Q: What does r²SCAN+rVV10 give for NaCaPuCl6 [No. 163]?
A: The separation of the two highest valence bands in the VBM spin channel is 0.00 eV and the separation of the valence-band edges of the two spin channels is 2.35 eV.

Task: estimate the DFT (r2SCAN) result for Zn4B6O12S [No. 217] (remark: signs depend on the cell's orientation).
Answer: linear electro-optic coefficient r41 0.44 pm/V

Task: estimate the r²SCAN+rVV10 result for K2CeSb2S6 [No. 12].
Answer: theoretical E_gap 0.6 eV

Task: estimate the r²SCAN+U result for YCoB5O10 [No. 14].
Answer: saturation magnetization 0.23 T

Task: estimate the r²SCAN+U result for the (130) surface of MnFe3O5 [No. 63].
Answer: H adsorption energy at an anion site -0.71 eV

Task: estimate the r²SCAN with spin–orbit coupling result for YVFe4 [No. 216].
Answer: yttrium orbital moment m_orb for S ∥ a -0.004 μ_B, vanadium orbital moment m_orb for S ∥ a -0.045 μ_B and iron orbital moment m_orb for S ∥ a 0.042 μ_B

Q: What does DFT (r2SCAN) give for Ba2Ta5O9 [No. 123]?
A: The enthalpy of formation is -2.8 eV per atom.

Q: What does hybrid DFT (HSE06) give for CsInSi7Te12 [P1]?
A: The enthalpy of formation is -0.3 eV per atom.

Q: What does r²SCAN+rVV10 give for Li2SrSiTe4 [I-42m]?
A: The mean Bader effective charge QB of Li is 0.88 e, the mean Bader effective charge QB of Sr is 1.52 e, the mean Bader effective charge QB of Si is 0.96 e and the mean Bader effective charge QB of Te is -1.06 e.

Task: estimate the DFT (r2SCAN) result for Zr2Ta3Ge4 [No. 14].
Answer: density of states at the Fermi level 0.33 per eV per atom

Task: estimate the DFT (r2SCAN) result for ScHf2Fe4Si4 [C2/m].
Answer: electric field gradient Vzz at Sc -1.74 ×10²¹ V/m², quadrupole asymmetry parameter for scandium 0.70, Sc quadrupolar coupling constant CQ (absolute value) 9.27 MHz, highest ν_NQR(Sc) 1.88 MHz, electric field gradient Vzz at Hf -15.2 ×10²¹ V/m² and quadrupole asymmetry parameter for hafnium 0.37

Task: estimate the hybrid DFT (HSE06) result for a Fe dopant on an Al site in corundum (aluminum(III) oxide).
Answer: free-to-bound emission linewidth at room temperature (hole capture in charge state -1) 0.77 eV

Q: What does DFT (r2SCAN) give for HfMo2VO8 [No. 21] (remark: not the ground state)?
A: The enthalpy of formation is -2.6 eV per atom.

Q: What does DFT (r2SCAN) give for PuRuGaH2 [No. 63]?
A: The Pu 6d orbital occupancy per atom is 2.4, the occupied Pu 6d band centre relative to EF is -4.10 eV, the Pu 5f orbital occupancy per atom is 5.3, the occupied Pu 5f band centre relative to EF is -1.24 eV, the Ru 4d orbital occupancy per atom is 7.3 and the occupied Ru 4d band centre relative to EF is -2.41 eV.

Q: What does DFT (r2SCAN) give for Sc2TaAg [P4/mmm]?
A: The absorption cross section per particle volume (C_abs/V) for a small sphere immersed in water, 400 to 700 nm is 19 μm²/μm³ and the absorption cross section per particle volume (C_abs/V) for a small sphere immersed in water, 700 to 1350 nm is 4.7 μm²/μm³.

Task: estimate the HSE06 with spin-orbit coupling where it matters, at 300 K result for ZnGaF5 [No. 2] (carriers: electrons).
Answer: HSE06 electron DOS mass 0.48 mₑ

Q: What does hybrid DFT (HSE06) give for LaRh2SnP [P4/nmm]?
A: The theoretical band gap in the presence of spin-orbit coupling is 0.00 eV.

Task: estimate the HSE06 with spin–orbit coupling result for holes in CaPtGe2 [No. 71].
Answer: thermopower S with 1e+18 carriers/cm³ at 600 K -6 μV/K, thermopower S with 1e+19 carriers/cm³ at 600 K -6 μV/K, thermopower S with 1e+20 carriers/cm³ at 600 K -7 μV/K and thermopower S with 1e+21 carriers/cm³ at 600 K -11 μV/K

Q: What does r²SCAN+rVV10 give for GdZrSb [No. 139]?
A: The ωp is 3.35 eV, the vF,rms is 4.34 ×10⁵ m/s, the ρ·λ is 21.1 ×10⁻¹⁶ Ω m², the minimum unscreened plasma frequency is 2.22 eV, the plasma frequency along the direction where it is highest is 3.79 eV and the ρ0λ along the best axis is 17.1 ×10⁻¹⁶ Ω m².

Task: estimate the DFT (LDA) result for SnPbGe3Si3 [No. 6].
Answer: enthalpy of formation 0.2 eV per atom

Task: estimate the DFT (r2SCAN) result for a Cu dopant on an Au site in Ca2PtAu [No. 123] (1 in 8).
Answer: energy of substitution 1.6 eV

Task: estimate the DFT (r2SCAN) result for HfZrCTe [No. 164].
Answer: real part of the dielectric constant at a wavelength of 633 nm -0.03 and optical dielectric constant (imaginary part, 633 nm) 14

Q: What does r²SCAN+rVV10 give for CaErInCl6 [No. 163]?
A: The effective mass of electrons in the (001) plane is 1.8 mₑ and the electron mass parallel to the c-axis is 1.0 mₑ.

Task: estimate the DFT (r2SCAN) result for TiWCr [No. 107].
Answer: magnetic moment at the Ti site -0.05 μ_B, magnetic moment at the W site -0.06 μ_B and magnetic moment at the Cr site 0.33 μ_B

Q: What does MACE-MPA-0 (machine-learned potential) give for the (11-20) surface of Co5Pd3 [P3m1] (6.5 Å film)?
A: The specific surface energy is 1.8 J m-2.

Task: estimate the DFT (r2SCAN) result for amorphous Co84Ta10W6 (remark: a learned potential made the glass; some cells are partly ordered).
Answer: harmonic phonon specific heat at 100 K 0.185 J/(g K), harmonic phonon specific heat at 150 K 0.242 J/(g K), harmonic phonon specific heat at 200 K 0.271 J/(g K), harmonic phonon specific heat at 250 K 0.286 J/(g K), harmonic phonon specific heat at room temperature 0.295 J/(g K) and harmonic phonon specific heat at 400 K 0.304 J/(g K)

As measured, Mo2C (Pbcn) has a shear modulus of 139 GPa (ultrasonic pulse-echo), a Young's modulus of 351 GPa (ultrasonic pulse-echo), a Poisson's ratio of 0.264 (ultrasonic pulse-echo), a density of 9.18 g/cm³ (β, orthorhombic) and a bulk modulus of 307 GPa (by high-pressure x-ray diffraction).
Q: What does DFT (r2SCAN) give for Mo2C [Pbcn]?
A: The G-modulus is 157 GPa, the Young's modulus of elasticity is 402 GPa, the Poisson's ratio is 0.28, the density is 9.09 g/cc, the inverse volume compressibility is 308 GPa and the Ranganathan–Ostoja-Starzewski anisotropy index is 0.12.

Q: What does DFT (r2SCAN) give for Rh2PtSn2 [Cmc21]?
A: The bulk elastic modulus is 161 GPa.

In the lab, K2LaBr5 (Pnma) shows a density of 3.9 g/cm³ (single crystal, Ce-doped).
Q: What does r²SCAN+rVV10 give for K2LaBr5 [No. 62]?
A: The formation energy relative to the convex hull is 0.0 meV/atom, the cohesion energy is 3.86 eV per atom and the density is 4.02 g/cc.

Q: What does LDA+U give for BaCaTi2O6 [R3]?
A: The reciprocal of the direction-averaged inverse hole effective mass is 2.128 mₑ.

Task: estimate the DFT (r2SCAN) result for Sc2FeGe2 [No. 55].
Answer: Ge 4p orbital occupancy per atom 3.2 and occupied Ge 4p band centre relative to EF -3.16 eV

Q: What does DD-r²SCANH give for monoclinic ferrocene (C10H10Fe)?
A: The theoretical Eg^dir is 7.193 eV.